DFT results

LiInSe2 in Pna21; HSE06; calculated lowest direct bandgap 2.66 eV; calculated Eg (with SOC) 2.52 eV [experiment: band gap 2.8 eV (295 K, optical absorption), band gap 2.83 eV (300 K, UV-vis-NIR transmission)]
thallium aluminum plutonium oxide (Tl₂AlPu₃O₁₂) in C2/m; HSE06; calculated lowest direct bandgap 2.41 eV
barium iron oxide (Ba₂Fe₂O₅) in Imma; HSE06; calculated lowest direct bandgap 3.17 eV
copper magnesium vanadium oxide (CuMg₂V₂O₈) in P2₁/c; HSE06; calculated lowest direct bandgap 3.78 eV
strontium rhodium fluoride (Sr₂RhF₈) in C2/m; HSE06; calculated lowest direct bandgap 2.32 eV
technetium aluminum silicide (TcAlSi) in P4/nmm; HSE06; calculated lowest direct bandgap 1.65 eV; calculated Eg (with SOC) 1.36 eV
strontium gallium oxide (SrGa₄O₇) in C2/c; HSE06; calculated lowest direct bandgap 4.37 eV; calculated Eg (with SOC) 4.37 eV
Rb2YAcSe4 in P2/m; HSE06; calculated lowest direct bandgap 2.97 eV; calculated Eg (with SOC) 2.79 eV; calculated minimum vertical band gap in the presence of SOC 2.81 eV